Computed values

With DD-r2SCANH with spin-orbit coupling, we obtain for MgZnSe2 (space group Pmn21) a calculated band gap of 3.42 eV.
With r2SCAN+rVV10, we obtain for beta-Sr2SiO4 (space group P2_1/c, #14) a calculated band gap of 5.43 eV.
Experiment gives Li2Cd3(SeO3)4 (P-1) a band gap of 4.88 eV (powder, UV-vis diffuse reflectance). With HSE06 hybrid DFT, we obtain for Li2Cd3(SeO3)4 (space group P-1) a calculated band gap of 5.04 eV.
Calculations on CeBeGeH (space group P4/nmm, #129) with HSE06 hybrid DFT yield a calculated band gap of 0.00 eV.
With HSE06 hybrid DFT, we obtain for NaLiCeSe3 (space group P21/m) a calculated band gap of 1.68 eV.
With BEEF-vdW, we obtain for Ag2P2Se7 (space group C2/m, #12) a calculated band gap of 0.00 eV.
With HSE06 hybrid DFT, we obtain for PtAl4Si (space group P4/mmm, #123) a calculated band gap of 0.00 eV.
Calculations on Mg3Ag2Zn (space group Cmmm, #65) with HSE06 hybrid DFT yield a calculated band gap of 0.00 eV.
With HSE06 hybrid DFT, we obtain for BiCm3O3 (space group C2/m, #12) a calculated band gap of 0.50 eV.
Calculations on Rb3Na3Cd6AsP5 (space group P31m, #157) with HSE06 hybrid DFT yield a calculated band gap of 0.94 eV.
Measurements on unstrained MgO (NaCl type, Fm-3m) find a band gap of 8.0 eV. With GW (G0W0 from r2SCAN), we obtain for MgO (space group Fm-3m) (+1.6% uniaxial strain along [110], other dimensions held) a calculated band gap of 7.49 eV.
Calculations on IrSeBr (space group P3m1, #156) with HSE06 hybrid DFT yield a calculated band gap of 2.19 eV.
With r2SCAN meta-GGA, we obtain for Pu5Pb3 (space group I4/mcm, #140) a calculated band gap of 0.00 eV.
Calculations on SrCaAu4Sn2 (space group R-3m, #166) with HSE06 hybrid DFT yield a calculated band gap of 0.00 eV.
Calculations on BaRuPb2O6 (space group R-3, #148) (lattice fixed to that of CaRuPb2O6) with HISS yield a calculated band gap of 0.00 eV.
With HSE06 hybrid DFT, we obtain for PbTcI6 (space group C2/m, #12) a calculated band gap of 1.57 eV.
Calculations on MgCd2Sn2Se5 (space group R-3m, #166) with revTPSS (remark: doubtful: the gap is so narrow that the bands may be crossed or inverted) yield a calculated band gap of 0.09 eV.
With PBE0, we obtain for orthorhombic BaBr2 (space group Pnma, #62) a calculated band gap of 6.24 eV.
As measured, CuGaSe2 (I-42d) has a band gap of 1.68 eV (chalcopyrite). With HSE06 hybrid DFT, we obtain for chalcopyrite CuGaSe2 (space group I-42d, #122) a calculated band gap of 1.41 eV.
Measurements on Si0.5Ge0.5 (alloy, amorphous) find an optical gap of 1.43 eV (film, hydrogenated a-Si,Ge:H, about 50 at.% Ge, magnetron sputtered, Tauc plot). Calculations on the SiGe(100) surface (space group C2, #5) (H-passivated thin film, t = 3.5 Å) with HSE06 hybrid DFT yield a calculated band gap of 4.19 eV.
With r2SCAN+D3(BJ), we obtain for a nanosheet of InGaSSe (space group P3m1, #156) (4 monolayers) a calculated band gap of 1.21 eV.
With HSE06 hybrid DFT, we obtain for KTlBi (space group C2/m, #12) a calculated band gap of 0.00 eV.
With HSE06 hybrid DFT, we obtain for Na2MnZr2S6 (space group C2/m, #12) a calculated band gap of 2.01 eV.
Calculations on Na4CdOF4 (space group P4/mmm, #123) with HSE06 hybrid DFT yield a calculated band gap of 1.83 eV.
Experimentally, Li2PbGeS4 (I-42m) has a band gap of 2.41 eV (tetragonal). Calculations on Li2PbGeS4 (space group I-42m, #121) with GW (G0W0 from r2SCAN) yield a calculated band gap of 3.53 eV.
As measured, InSe (P63/mmc) has a band gap of 1.34 eV (as the energy of the lowest free exciton, at 17 K, by optical absorption, on a single crystal). Calculations on beta-InSe (sheared by +2.25% between the [11-20] and [1-100] axes) with HSE06+D3 yield a calculated band gap of 1.27 eV.
Calculations on Ag2PdCl4 (space group Cmce, #64) with HSE06 hybrid DFT yield a calculated band gap of 2.33 eV.
With HSE06 hybrid DFT, we obtain for PmTb2In3Te6 (space group C2/m, #12) (remark: 4f levels left out) a calculated band gap of 0.13 eV.
Calculations on InAlSb2 (space group R3m, #160) with PBEsol+D3 yield a calculated band gap of 0.34 eV.
Calculations on monoclinic BaBiO3 (space group C2/m, #12) with GW (G0W0 from HSE06) yield a calculated band gap of 1.08 eV.
With TPSS, we obtain for Zr2RuVN4 (space group P3m1, #156) (lattice fixed to that of Zr2NbVN4) a calculated band gap of 0.00 eV.
Calculations on BiSbSSeTe (space group Pm, #6) with HSE06+D3 yield a calculated band gap of 0.52 eV.